First-principles data

| formula | symmetry | case | functional | remark | result | measured |
|---|---|---|---|---|---|---|
| amorphous Si25.7Zr7.7O66.7 | - | - | r2SCAN+rVV10 | a learned potential made the glass | density 2.89 g/cm^3 | - |
| TaIrGa | P-62m | - | r2SCAN | - | ΔSC 0.20 meV; relative spread of the superconducting gap 110 %; λL 76 nm; coherence length 280 nm; phonon-enhanced Sommerfeld coefficient 3.7 mJ/(K² mol of formula units); Fermi-level density of states g(EF) summed over spin 0.34 per eV per atom | - |
| Sc2NiIrIn4 | Amm2 | - | r2SCAN | - | elastic stiffness C11 121 GPa; elastic stiffness C12 106 GPa; elastic stiffness C13 81.4 GPa; elastic stiffness C22 132 GPa; elastic stiffness C23 83.6 GPa; elastic stiffness C33 147 GPa | - |
| Ag2TeCl6 | R-3 | - | r2SCAN+rVV10 shifted to the HSE06 gap | - | direct absorption edge (α = 1 μm⁻¹) 3.56 eV; calculated absorption onset relative to the band gap 0.11 eV; direct absorption edge (α = 10 μm⁻¹) 3.60 eV; coefficient of direct absorption for 589 nm light 0.00 per μm; ideal solar cell efficiency η (thickness L = 0.5 μm, direct absorption) 1.0 % | - |
| Ba3Mg2Sb4 | C2/m | p-type conduction | r2SCAN + SOC | The undoped crystal's own electrons and holes change the coefficient by 10 μV/K or more up to 10²⁰ per cm³ at 300 K, up to 10²⁰ at 600 K and up to 10²⁰ at 900 K, and the second set's often at heavier doping and lower temperature too. Those values, of which some even have their sign reversed, hang on the overlap, and on giving electrons and holes the same relaxation time. r2SCAN can close a real gap. HSE06 gives these bands no gap | Seebeck coefficient S at T = 300 K and doping concentration 1e+18 cm⁻³ -15 μV/K; Seebeck coefficient S at T = 300 K and doping concentration 1e+19 cm⁻³ -10 μV/K; Seebeck coefficient S at T = 300 K and doping concentration 1e+20 cm⁻³ 35 μV/K | - |
| Fe5Rh | Cmmm | - | r2SCAN | - | elastic stiffness C44 117 GPa; elastic stiffness C55 89.4 GPa; elastic stiffness C66 49.8 GPa | - |
| zinc-blende ZnS | F-43m | - | LAK | - | bulk modulus B0 76 GPa | bulk modulus = 77.6 GPa (zincblende) |
| Rb4ZrTiBi4 | I222 | - | r2SCAN+SOC | - | heat of formation -0.46 eV/atom | - |
| AlGaN2(000-1) with a Sr overlayer | - | - | r2SCAN | - | interfacial energy 0.37 J/m^2 | - |
| Tl2MgSnS4 | I-42m | - | HSE06 | - | calculated band-gap energy 1.36 eV | - |
| BaSb2O6(10-12) (P-31m) grown on Ge2ON2(110) (Cmc2_1) | - | - | r2SCAN+rVV10 with HSE06 band edges | - | valence band offset Ev(BaSb2O6) − Ev(Ge2ON2) -0.45 eV; conduction band offset Ec(BaSb2O6) − Ec(Ge2ON2) -0.04 eV | - |
| SrZr0.125Hf0.875O3 | Pnma | random mixed crystal | r2SCAN | - | alloy formation energy relative to the end members 0.1 meV atom⁻¹; interaction parameter Ω 0.005 eV per shared site; density 7.36 g/cm^3; volume in excess of the Vegard's law prediction 0.0 % | - |
| baddeleyite-type HfO2 | - | - | r2SCAN | - | bulk modulus B0 207 GPa | bulk modulus = 195 GPa (X-ray diffraction under pressure) |
| NbRh5In4 | P4/mmm | - | r2SCAN | - | 4d-projected electron count per Nb site in the occupied bands 4.0; niobium 4d band centre (filled states only, Fermi level at zero) -2.81 eV; 4d-projected electron count per Rh site in the occupied bands 8.4; rhodium 4d band centre (filled states only, Fermi level at zero) -2.60 eV; 5s-projected electron count per In site in the occupied bands 1.0; indium 5s band centre (filled states only, Fermi level at zero) -6.93 eV | - |
| MgGeN2(100) (Pna2_1) grown on CuAlS2(103) (I-42d) | - | - | r2SCAN+rVV10 with HSE06 band edges | - | valence band offset Ev(MgGeN2) − Ev(CuAlS2) -1.25 eV; conduction band offset Ec(MgGeN2) − Ec(CuAlS2) -0.22 eV | - |
| Ta2Rh2InSb | I-42d | p-type conduction | HSE06 + SOC | - | Seebeck coefficient S at T = 300 K and doping concentration 1e+18 cm⁻³ 486 μV/K; Seebeck coefficient S at T = 300 K and doping concentration 1e+19 cm⁻³ 294 μV/K; Seebeck coefficient S at T = 300 K and doping concentration 1e+20 cm⁻³ 134 μV/K; Seebeck coefficient S at T = 300 K and doping concentration 1e+21 cm⁻³ 49 μV/K | - |